Experimental results

C8H4Cl12CuN6 (P-1, 31 atoms per cell, 296 K, diffraction) | experimental | unit cell volume 552.1 Å³, or 17.81 Å³ per atom
U (γ (bcc), Im-3m, 2 atoms per cell, 1048 to 1405 K) | experimental | unit cell volume 44.14 Å³, or 22.07 Å³ per atom
La2RhIn8 (P4/mmm, 11 atoms per cell, powder X-ray diffraction of In-flux-grown crystals) | experimental | unit cell volume 270.7 Å³, or 24.61 Å³ per atom
LiCrO2 (O3, R-3m, hexagonal axes, Z = 3) | experimental | unit cell volume 105.1 Å³, or 8.76 Å³ per atom
Na3PS4 (P-421c, 16 atoms per cell, 298 K, powder XRD) | experimental | unit cell volume 342.7 Å³, or 21.42 Å³ per atom
KNiAsO4 (R-3, hexagonal axes, Z = 6) | experimental | unit cell volume 610.7 Å³, or 14.54 Å³ per atom
NaNiO2 (rhombohedral high-temperature form, CsCl2I type, R-3m, hexagonal axes, Z = 3, high-temperature form, stable above about 220 C, X-ray diffraction) | experimental | unit cell volume 119.7 Å³, or 9.97 Å³ per atom
As (R-3m, hexagonal axes, 6 atoms per cell, 299 K, diffraction) | experimental | unit cell volume 129.1 Å³, or 21.52 Å³ per atom
ZrH14C2SO5F4 (P-1, Z = 2, 293 K, diffraction) | experimental | unit cell volume 536.2 Å³, or 9.93 Å³ per atom
Rb3NaV4H2O13 (Pnma, Z = 4, 150 K, diffraction) | experimental | unit cell volume 1466 Å³, or 15.94 Å³ per atom
ZnSe (F-43m, 8 atoms per cell) | experimental | unit cell volume 182.2 Å³, or 22.78 Å³ per atom
Cu12As4S13 (tetrahedrite, I-43m, Z = 2, 298 K, X-ray diffraction) | experimental | unit cell volume 1058 Å³, or 18.24 Å³ per atom
Na3YB2O6 (P21/c, Z = 4, diffraction) | experimental | unit cell volume 584.1 Å³, or 12.17 Å³ per atom
YbBO3 (P63/mcm, 30 atoms per cell, diffraction) | experimental | unit cell volume 315.9 Å³, or 10.53 Å³ per atom
CuMnSb (C1, F-43m, 12 atoms per cell) | experimental | unit cell volume 221.4 Å³, or 18.45 Å³ per atom
LaNiAs (P63/mmc, Z = 4, X-ray diffraction) | experimental | unit cell volume 245.4 Å³, or 20.45 Å³ per atom
RbDyS2 (R-3m, hexagonal axes, Z = 3) | experimental | unit cell volume 326.7 Å³, or 27.22 Å³ per atom
BaSi2 (cubic SrSi2 type, P4332, 12 atoms per cell, metastable phase) | experimental | unit cell volume 302.8 Å³, or 25.23 Å³ per atom
LaRh2B2C (I4/mmm, Z = 2, polycrystal, powder X-ray diffraction) | experimental | unit cell volume 155.5 Å³, or 12.96 Å³ per atom
TcH3C2Cl2O2 (P-1, Z = 2, 100 K, diffraction) | experimental | unit cell volume 275.4 Å³, or 13.77 Å³ per atom
YbRu4B4 (LuRu4B4 type, I41/acd, Z = 8) | experimental | unit cell volume 825.3 Å³, or 11.46 Å³ per atom
SrHg (Pm-3m, Z = 1, diffraction) | experimental | unit cell volume 60.33 Å³, or 30.16 Å³ per atom
CeMg3 (Fm-3m, Z = 4) | experimental | unit cell volume 403.3 Å³, or 25.20 Å³ per atom
Yb(FeSb3)4 (Im-3, 34 atoms per cell, polycrystal, powder X-ray diffraction) | experimental | unit cell volume 768.3 Å³, or 22.60 Å³ per atom
Sr (bcc, Im-3m, 2 atoms per cell, 887 K, at the hcp-bcc transition) | experimental | unit cell volume 114 Å³, or 57.01 Å³ per atom
K2MnF6 (trigonal, K2GeF6 type, P-3m1, 9 atoms per cell, preliminary determination, X-ray diffraction) | experimental | unit cell volume 131.3 Å³, or 14.59 Å³ per atom
H6C6NF (Pca21, Z = 4, 220 K, diffraction) | experimental | unit cell volume 527.2 Å³, or 9.41 Å³ per atom
Sr2FeMoO6 (rock-salt-ordered double perovskite, I4/m, Z = 2) | experimental | unit cell volume 245.9 Å³, or 12.30 Å³ per atom
K2SN2O5 (Pnma, Z = 4, 293 K, diffraction) | experimental | unit cell volume 568.3 Å³, or 14.21 Å³ per atom
CaCu3Cr4O12 (Im-3, 40 atoms per cell) | experimental | unit cell volume 381.6 Å³, or 9.54 Å³ per atom
Cr2CuSe4 (Fd-3m, 56 atoms per cell, powder, X-ray diffraction) | experimental | unit cell volume 1104 Å³, or 19.71 Å³ per atom
K2CdSe2O6 (R-3m, hexagonal axes, Z = 3, 298 K, diffraction) | experimental | unit cell volume 532.7 Å³, or 16.14 Å³ per atom